r2SCAN+U gives Rb3CaMn2F9 in P-3m1 a Neel temperature of 21 K, a mean field temperature of 49 K, a Curie Weiss temperature of -51 K, a magnon bandwidth of 5.1 meV, a fastest magnon speed of 1.9 km/s and a slowest magnon speed of 0.47 km/s.
DFT-r2SCAN predicts that Sc5PdAg4 in P4/mmm has an absorption of a small sphere in water (400 to 700 nm) of 28 μm²/μm³ and an absorption of a small sphere in water (700 to 1350 nm) of 10 μm²/μm³.
DFT-r2SCAN predicts that SrSiN2 in P21/c (at 600 K) has a lattice thermal conductivity (a) of 2.0 W/(m K), a lattice thermal conductivity (b) of 2.7 W/(m K) and a lattice thermal conductivity (c) of 3.3 W/(m K).
r2SCAN with HSE06 band edges gives the Y self-interstitial (Y_i) in Y3Al5O12 garnet (optimal growth conditions for forming the defect) a formation energy with Fermi level at valence band top (charge +3) of -6.94 eV, a formation energy with Fermi level at valence band top (charge +2) of -2.19 eV and a formation energy with Fermi level at valence band top (charge 0) of 9.30 eV.
r2SCAN with HSE06 band edges predicts that the ZnSe(001)/RhSn2 interface (remark: this method failed its lab check) has an electron barrier of 1.13 eV and a hole barrier of 1.16 eV.
r2SCAN+rVV10 gives MgAgGa3Bi4 in P-43m a net magnetic moment of 0.0 μB/atom.
DFT-r2SCAN gives CaMnCoAs2 in Cm a resistivity times mean free path along worst axis of 94.8 ×10⁻¹⁶ Ω m².
r2SCAN+U predicts that NiV2O6 in C2/c has a hole mass (at 20° from the normal to the bc plane) of 5.5 m_e, a hole mass (along b) of 5.9 m_e and a hole mass (at 20° from c) of 8.8 m_e.
DFT-HSE06 gives HfTaW4 in Cmmm a density of states within about 0.2 eV of the Fermi level of 0.509 states/eV per atom.
r2SCAN+rVV10 with HSE06 band edges predicts that a substitutional Mg impurity at the Cu site (MgCu) in I-copper tungsten sulfide in I-42m has a unpaired electrons (charge +1) of 0.00 and a unpaired electrons (charge 0) of 1.
r2SCAN+rVV10 gives GaGeF7 in P-1 a formation energy of -2.7 eV/atom.
band alignment in G0W0 (on r2SCAN's bands) predicts that the (0001) K2Ge(PO4)2 surface in P-3 has a surface ionisation energy by G0W0 at the most stable face of 7.24 eV and a surface electron affinity by G0W0 at the most stable face of -0.68 eV.
r2SCAN+rVV10 gives cubic HoTe(100)/TiSi2(111) [Fddd] a work of separation of 1.48 J/m², a shortest distance across of 2.82 Å and a contact potential of -1.43 eV.
DFT-r2SCAN gives Hf2Ni2Rh4B in I4/mmm a colour CIELAB (L*) of 79, a colour CIELAB (a*) of 0.00, a colour CIELAB (b*) of -1 and a colour CIELAB (C*) of 1.
DFT-HSE06 gives CaNi2O4 in Pnma a calculated band gap of 0.0 eV.
DFT-PBEsol gives Pb2FeNbO6 in Fm-3m (+1.6% uniaxial strain parallel to [110]) (remark: not the ground state) a calculated band gap of 0.0 eV. Experimentally, unstrained PbFe0.5Nb0.5O3 (perovskite, Cm) has a band gap of 2.67 eV (ceramic).